First-principles data

| crystal | space group | theory | remark | result | measured |
|---|---|---|---|---|---|
| LaWN3 | R3c | DFT-HSE06 | - | computed smallest valence-to-conduction band separation at the same k-point 2.27 eV; computed band-gap energy (incl. SOC) 1.94 eV | smallest direct gap 2.2 eV (powder), band gap 1.2 eV (powder) |
| orthorhombic Ca2Ge | - | DFT-HSE06 | - | computed smallest valence-to-conduction band separation at the same k-point 0.74 eV; computed band-gap energy (incl. SOC) 0.74 eV | - |
| MgPtAu2O4 | P2/m | DFT-HSE06 | - | computed smallest valence-to-conduction band separation at the same k-point 1.49 eV; computed band-gap energy (incl. SOC) 0.75 eV; computed direct gap Eg,dir with spin-orbit coupling included 1.47 eV | - |
| Na2Mg(PO4)F | Pbcn | DFT-r2SCAN | - | computed smallest valence-to-conduction band separation at the same k-point 5.65 eV | - |
| MgZn2Te3 | Cc | r2SCAN+rVV10 | - | computed smallest valence-to-conduction band separation at the same k-point 2.17 eV; computed band-gap energy (incl. SOC) 1.92 eV | - |
| PrNpO2I2 | P4mm | r2SCAN+rVV10 | 4f levels left out | computed smallest valence-to-conduction band separation at the same k-point 1.40 eV | - |
| CsAgHgSe2 | Cmme | r2SCAN+rVV10 | - | computed smallest valence-to-conduction band separation at the same k-point 1.84 eV; computed band-gap energy (incl. SOC) 1.39 eV | - |
| In4Se3 | Pnnm | DFT-HSE06 | - | computed smallest valence-to-conduction band separation at the same k-point 0.69 eV; computed band-gap energy (incl. SOC) 0.68 eV | band gap 0.64 eV (orthorhombic, direct), band gap 0.62 eV (optical measurement) |
| columbite-type MgV2O6 | - | DFT-HSE06 | - | computed smallest valence-to-conduction band separation at the same k-point 3.78 eV; theoretical density 4.09 g/cm^3; energy above the convex hull of competing phases 76 meV atom⁻¹ | - |
| C12H30Cl2N2NiO6 | P-1 | r2SCAN+rVV10 | - | computed smallest valence-to-conduction band separation at the same k-point 3.58 eV | - |
| KAuPSeS2 | C2/m | DFT-HSE06 | - | computed smallest valence-to-conduction band separation at the same k-point 2.25 eV; computed band-gap energy (incl. SOC) 2.12 eV; computed direct gap Eg,dir with spin-orbit coupling included 2.16 eV | - |
| KHgRu2O8 | P-1 | DFT-HSE06 | - | computed smallest valence-to-conduction band separation at the same k-point 0.62 eV | - |
| C7H10Al3FNO12P3 | P-1 | DFT-HSE06 | - | computed smallest valence-to-conduction band separation at the same k-point 5.19 eV; computed band-gap energy (incl. SOC) 5.19 eV | - |
| Cu3Zn(P2O7)2 | P21/c | DFT-HSE06 | - | computed smallest valence-to-conduction band separation at the same k-point 3.93 eV | - |
| GaSnSbO6 | P-31c | DFT-HSE06 | - | computed smallest valence-to-conduction band separation at the same k-point 3.00 eV; computed band-gap energy (incl. SOC) 3.01 eV; computed direct gap Eg,dir with spin-orbit coupling included 3.01 eV | - |
| Ag2GeSeS2 | Cmc21 | DFT-r2SCAN | - | computed smallest valence-to-conduction band separation at the same k-point 0.83 eV | - |
| SrMg2P2 | P-3m1 | r2SCANh | - | computed smallest valence-to-conduction band separation at the same k-point 3.11 eV; theoretical density 2.84 g/cm^3; energy above the convex hull of competing phases -127 meV atom⁻¹ | - |
| GdCrSO6 | P-31c | DFT-HSE06 | - | computed smallest valence-to-conduction band separation at the same k-point 4.61 eV | - |
| FeGeSbO6 | P42nm | GW (G₀W₀@r2SCAN) | - | computed smallest valence-to-conduction band separation at the same k-point 3.42 eV; computed band-gap energy (incl. SOC) 3.42 eV; quasiparticle renormalization factor Z at the VBM 0.74; Z factor at the conduction band edge 0.67 | - |
| Y4O4S3 | Amm2 | DFT-HSE06 | - | computed smallest valence-to-conduction band separation at the same k-point 3.07 eV; computed band-gap energy (incl. SOC) 3.07 eV | - |
| LaTiF7 | P21/c | DFT-HSE06 | - | computed smallest valence-to-conduction band separation at the same k-point 6.72 eV; computed band-gap energy (incl. SOC) 6.71 eV | - |
| HgSO4·3H2O | Cc | DFT-HSE06 | - | computed smallest valence-to-conduction band separation at the same k-point 4.64 eV; computed band-gap energy (incl. SOC) 4.42 eV; computed direct gap Eg,dir with spin-orbit coupling included 4.59 eV | - |
| Al2VCl8 | C2/c | DFT-HSE06 | - | computed smallest valence-to-conduction band separation at the same k-point 4.62 eV | - |
| C28H14F10N4 | P-1 | DFT-HSE06 | - | computed smallest valence-to-conduction band separation at the same k-point 3.04 eV; computed band-gap energy (incl. SOC) 3.02 eV | - |
| K2TlTaTe4 | I-4 | DFT-HSE06 | - | computed smallest valence-to-conduction band separation at the same k-point 1.89 eV; computed band-gap energy (incl. SOC) 1.56 eV; computed direct gap Eg,dir with spin-orbit coupling included 1.73 eV | - |
| beta-SnSe | - | DFT-HSE06 | - | computed smallest valence-to-conduction band separation at the same k-point 0.72 eV; computed band-gap energy (incl. SOC) 0.47 eV | SnSe (Pnma): smallest direct gap 1.3 eV, band gap 0.91 eV (300 K, optical absorption edge) |
| OsSbS | P21/c | DFT-HSE06 | - | computed smallest valence-to-conduction band separation at the same k-point 2.06 eV; computed band-gap energy (incl. SOC) 1.83 eV | band gap 1.2 eV (thermal gap, from data above 700 K, resistivity vs temperature), band gap 1.2 eV (powder, 300 K, handbook value) |
| Na2Si9P2 | P-4m2 | DFT-HSE06 | - | computed smallest valence-to-conduction band separation at the same k-point 0.33 eV | - |
| AgSbSe2 | C2/c | DFT-HSE06 | - | computed smallest valence-to-conduction band separation at the same k-point 1.56 eV; computed band-gap energy (incl. SOC) 1.29 eV; computed direct gap Eg,dir with spin-orbit coupling included 1.51 eV | AgSbSe2 (Fm-3m): band gap 0.58 eV (298 K) |
| K2MnTiS4 | Fddd | DFT-HSE06 | - | computed smallest valence-to-conduction band separation at the same k-point 2.60 eV | - |
| AuGaZrO4 | C2/m | DFT-r2SCAN | - | computed smallest valence-to-conduction band separation at the same k-point 0.41 eV | - |
| RbCuHfSe3 | P21/m | DFT-HSE06 | - | computed smallest valence-to-conduction band separation at the same k-point 1.26 eV; theoretical density 5.88 g/cm^3; energy above the convex hull of competing phases -59 meV atom⁻¹ | RbCuHfSe3 (Cmcm): band gap 1.2 eV (powder, diffuse reflectance) |